PBE run on BaCaAsH [P-6m2] finished: net magnetic moment = 0.0 μB per atom
r2SCAN+U run on NiMo2O6 [Pnnm] finished: density = 5.82 g/cm³, energy above competing phases = 11 meV/atom
r2SCAN run on Eu2OI2 [Ibam] finished: formation energy = -2.4 eV per atom
r2SCAN run on Hg3ZnSe2Cl4 [Cmc21] finished: net magnetic moment = 0.0 μB per atom
r2SCAN run on La2OsN4 [I4/mmm] finished: formation energy = -0.9 eV per atom
rev-vdW-DF2 run on ordered MoSe1.25S0.75 [Cm], -0.5% uniaxial strain along [010] finished: hole mass (harmonic mean over directions) = 0.936 m_e, energy relative to the unstrained cell = 0.307 meV/atom, uniaxial stress, positive in tension = -0.902 GPa
r2SCAN+rVV10 run on BaPbF6 [R-3m] finished: net magnetic moment = 0.0 μB per atom
r2SCAN run on ScMgB [P63/mmc], no spin finished: density = 2.65 g/cm³, cohesive energy = 4.42 eV/atom, states at Fermi level = 0.79 per eV per atom
HSE06 run on ZnWN2 [P63/mmc] finished: calculated band gap = 0.9 eV
r2SCAN run on Cs2K2RhO4 [C2/m] finished: density = 4.37 g/cm³, energy above competing phases = 5 meV/atom, cohesive energy = 3.51 eV/atom
PET-OMAD-S (machine-learned potential) run on γ-TiAl [P4/mmm], at 6 GPa finished: volume = 15 Å³ per atom
PET-OMAD, quasi-harmonic to first order, on a structure that the potential relaxed and DFT didn't run on CaAuHg [P-62m] finished: mean linear thermal expansion at 300 K by a learned potential = 21.2 10⁻⁶/K, thermal expansion along a at 300 K by a learned potential = 16.6 10⁻⁶/K, thermal expansion along b at 300 K by a learned potential = 16.6 10⁻⁶/K, thermal expansion along c at 300 K by a learned potential = 30.3 10⁻⁶/K
r2SCAN run on CuFe(CN)3 [P-1] finished: density = 2.58 g/cm³, energy above competing phases = 424 meV/atom, cohesive energy = 5.34 eV/atom
LDA run on beta-LiAl [Fd-3m], at 20 GPa finished: volume = 12 Å³ per atom
r2SCAN run on ScB3N4 [P-43m] finished: hole mass (harmonic mean over directions) = 1.612 m_e
HSE06@PBE run on HgMgS2 [R3m] finished: calculated smallest direct gap = 1.709 eV
PET-OMAD-S (machine-learned potential) run on AgAlO2 [P63/mmc] finished: volume = 11 Å³ per atom [measured: volume = 11.09 Å³/atom (diffraction)]
BLYP run on CaGaC [P4/nmm] finished: density of states within about 0.2 eV of the Fermi level = 0.859 states/eV per atom
HSE06@PBE run on CdI2-type MgBr2, +0.5% biaxial strain in the (0001) plane finished: calculated band gap = 5.5 eV [measured: unstrained MgBr2 (P-3m1): band gap = 8.2 eV]
r2SCAN run on HfTiN2 [P-6m2] finished: lowest optical phonon at the zone centre (negative if imaginary) = 189.7 cm⁻¹, resistivity from phonons at 300 K (in the basal plane) = 36.20 μΩ cm, resistivity from phonons at 300 K (along c) = 14.65 μΩ cm, electron-phonon coupling constant λ = 0.420, electrons' mean free path at 300 K = 7.173 nm
PBEsol run on NiCuAl [P3m1] finished: resistivity at 300 K = 8 μΩ cm
r2SCAN run on NaMnF4 [P2/c] finished: density = 3.35 g/cm³, cohesive energy = 4.24 eV/atom
PBEsol run on BAlPSb [P3m1] finished: transverse speed of sound in a polycrystal = 3.767 km/s, elastic Debye temperature = 463.1 K
PBE run on β-CoAl, +0.75% uniaxial strain along [110] (remark: doubtful) finished: mean Fermi velocity = 2.814 10⁵ m/s
r2SCAN+rVV10 run on LaBi3S6 [P21/m] finished: density = 6.33 g/cm³, energy above competing phases = 21 meV/atom, cohesive energy = 3.99 eV/atom
PBE+D3(BJ) run on HfTe2 [P-3m1], sheet, 2 layers finished: cleavage energy = 0.5 J/m²
PET-OMat-S (machine-learned potential) run on HfNbCSi [P4/mmm] finished: volume = 15 Å³ per atom
r2SCAN+rVV10 run on BaGdThAs3 [P3m1] finished: formation energy = -1.6 eV per atom
PBE+SOC run on Heusler LiPd2Ge [Fm-3m] finished: density of states within about 0.2 eV of the Fermi level = 0.428 states/eV per atom, mean Fermi velocity = 7.411 10⁵ m/s
r2SCAN run on GdAl3C3 [P63/mmc] finished: density = 5.13 g/cm³, energy above competing phases = -83 meV/atom, cohesive energy = 5.76 eV/atom, states at Fermi level = 0.02 per eV per atom
r2SCAN run on NbFeSb [F-43m], neutral vacancy on the Nb sublattice (VNb), 24-atom cell, from the pure elements finished: formation energy = 2.8 eV
r2SCAN run on NaCl-type CaS, at 1 GPa finished: volume = 23 Å³ per atom [measured: CaS (Fm-3m) at ambient pressure: volume = 23.03 Å³/atom (diffraction)]